{"compound": "triclinic Ca₂CuF₂O₁₀Te₄", "space_group": "P-1", "method": "r2SCAN+U", "sizes of spin moments (with spin-orbit coupling, Cu) [μB]": 0.69}
{"compound": "orthorhombic yttrium copper sulfide (YCuS₂)", "space_group": "P2₁2₁2₁", "system": "temp. 300 K", "method": "r2SCAN meta-GGA", "lattice thermal conductivity within one 100 nm grain (a) [W/(m K)]": 0.90, "lattice thermal conductivity within one 100 nm grain (b) [W/(m K)]": 0.83, "lattice thermal conductivity within one 100 nm grain (c) [W/(m K)]": 0.93}
{"compound": "Sc3Se2S2", "space_group": "C2/m", "method": "r2SCAN meta-GGA", "rms displacement along one axis at 298 K (Sc) [Å]": 0.086, "rms displacement along one axis at 298 K (Se) [Å]": 0.083, "rms displacement along one axis at 298 K (S) [Å]": 0.080}
{"compound": "V3BO6", "space_group": "Pnma", "method": "r2SCAN+U", "electron density of states mass [m_e]": 8.3, "effective density of conduction states at 300 K [per cm³]": 6e+20, "distance to the next conduction band of its spin [eV]": 0.00, "distance to the conduction bottom of the other spin [eV]": 1.40, "hole mass [m_e]": 4.3, "hole density of states mass [m_e]": 3.9}
{"compound": "diamond cubic Si", "space_group": "Fd-3m", "system": "Ge on Si's site next to Sb on Si's site", "method": "HSE06 hybrid DFT", "binding energy (positive if they attract) (Ge_Si(0) + Sb_Si(+1) → Ge_Si–Sb_Si(+1)) [eV]": 0.02}
{"compound": "Fm-3m Rb₂S(110) on a F-43m CuBr(110) substrate", "method": "r2SCAN+rVV10", "work of separation [J/m²]": 0.70, "shortest distance across [Å]": 2.20, "interface dipole [eV]": -2.95}
{"compound": "orthorhombic intermetallic SrCuSn₂", "space_group": "Cmcm", "method": "r2SCAN meta-GGA", "resistivity at 300 K (a) [μΩ cm]": 19, "resistivity at 300 K (b) [μΩ cm]": 88, "resistivity at 300 K (c) [μΩ cm]": 16}
{"compound": "trigonal barium phosphide (Ba₂P)", "space_group": "P-3m1", "method": "r2SCAN+rVV10", "elastic constant (C11) [GPa]": 33.5, "elastic constant (C12) [GPa]": 10.8, "elastic constant (C13) [GPa]": 3.6, "elastic constant (C33) [GPa]": 24.2, "elastic constant (C44) [GPa]": 0.8, "elastic constant (C14) [GPa]": -0.7}
{"compound": "triclinic C₁₆H₁₆N₄O₄", "space_group": "P-1", "method": "r2SCAN+rVV10", "volume [Å³ per atom]": 8.4, "experiment": "volume = 9.07 Å³/atom (90 K, diffraction)"}
{"compound": "La2MgPd4Ge3", "space_group": "P-4m2", "method": "r2SCAN meta-GGA", "colour CIELAB (L*)": 75, "colour CIELAB (a*)": -3, "colour CIELAB (b*)": 9, "colour CIELAB (C*)": 10}
{"compound": "NbMn2", "space_group": "I4/mmm", "method": "r2SCAN+rVV10", "volume [Å³ per atom]": 15.3}
{"compound": "ZnIn2Se4", "space_group": "I-4", "system": "electrons", "method": "r2SCAN+SOC", "Seebeck coefficient at 300 K (doping 1e+18 per cm³) [μV/K]": -252, "Seebeck coefficient at 300 K (doping 1e+19 per cm³) [μV/K]": -94, "Seebeck coefficient at 300 K (doping 1e+20 per cm³) [μV/K]": -26}
{"compound": "hexagonal B₅CMg₃", "space_group": "P-62m", "method": "r2SCAN meta-GGA", "calculated band gap [eV]": 0.00}
{"compound": "Fm-3m MgO(100) on a Fd-3m MgRh₂O₄(100) substrate", "method": "r2SCAN+rVV10", "work of separation [J/m²]": 1.51, "shortest distance across [Å]": 2.01, "interface dipole [eV]": -0.804}
{"compound": "monoclinic FFeO₃Se", "space_group": "P2₁/c", "system": "(100) slab, terminated by O over Se", "method": "r2SCAN+U", "surface energy [J/m²]": 0.70}
{"compound": "tetragonal intermetallic Nb₆MoRh", "space_group": "I4/mmm", "method": "r2SCAN meta-GGA", "field gradient Vzz (Mo) [×10²¹ V/m²]": -11.7, "field gradient's asymmetry (Mo)": 0.00, "quadrupole coupling size (Mo) [MHz]": 6.23, "highest NQR line (Mo) [MHz]": 1.87, "field gradient Vzz (Rh) [×10²¹ V/m²]": 1.64, "field gradient's asymmetry (Rh)": 0.00}
{"compound": "triclinic C₁₈H₁₃Br", "space_group": "P-1", "method": "r2SCAN+rVV10", "elastic constant (C11) [GPa]": 15.3, "elastic constant (C12) [GPa]": 8.0, "elastic constant (C13) [GPa]": 8.3, "elastic constant (C22) [GPa]": 19.7, "elastic constant (C23) [GPa]": 6.4, "elastic constant (C33) [GPa]": 18.7}
{"compound": "monoclinic potassium cerium plutonium telluride (K₃Ce₂PuTe₆)", "space_group": "C2/m", "method": "r2SCAN+rVV10", "nearest neighbours (Pu–Te) [Å]": 3.16, "nearest neighbours (Ce–Te) [Å]": 3.20, "nearest neighbours (K–Te) [Å]": 3.50}
{"compound": "tetragonal lithium ruthenium tin nitride (Li₂RuSnN)", "space_group": "P4/mmm", "method": "r2SCAN meta-GGA", "states at Fermi level with spin-orbit coupling [per eV per atom]": 0.18}
{"compound": "YbBi2", "space_group": "Cmcm", "method": "r2SCAN+rVV10", "colour CIELAB (L*)": 81, "colour CIELAB (a*)": 3, "colour CIELAB (b*)": 5, "colour CIELAB (C*)": 6}
{"compound": "tetragonal terbium manganese silicide (TbMn₂Si₂)", "space_group": "I4/mmm", "method": "r2SCAN meta-GGA", "reflectance (450 nm) [%]": 44, "reflectance (550 nm) [%]": 48, "reflectance (633 nm) [%]": 50, "reflectance (650 nm) [%]": 51}
{"compound": "rhombohedral magnesium orthotellurate", "space_group": "R3", "system": "native Te interstitial (Teᵢ)", "method": "HSE06 hybrid DFT", "transition level above valence band (+4/+3) [eV]": 2.37, "transition level below conduction band (+4/+3) [eV]": 2.67, "transition level above valence band (+3/+2) [eV]": 3.33, "transition level below conduction band (+3/+2) [eV]": 1.71}
{"compound": "cubic zinc titanium oxide (Zn₆TiO₈)", "space_group": "Fm-3m", "method": "DFT (PBEsol)", "remark": "without LO-TO splitting", "highest zone-center phonon frequency [cm⁻¹]": 611}
{"compound": "monoclinic calcium neptunium hafnium nitride (Ca₂NpHfN₄)", "space_group": "P2/m", "method": "r2SCAN meta-GGA", "sizes of spin moments (with spin-orbit coupling, Np) [μB]": 2.36}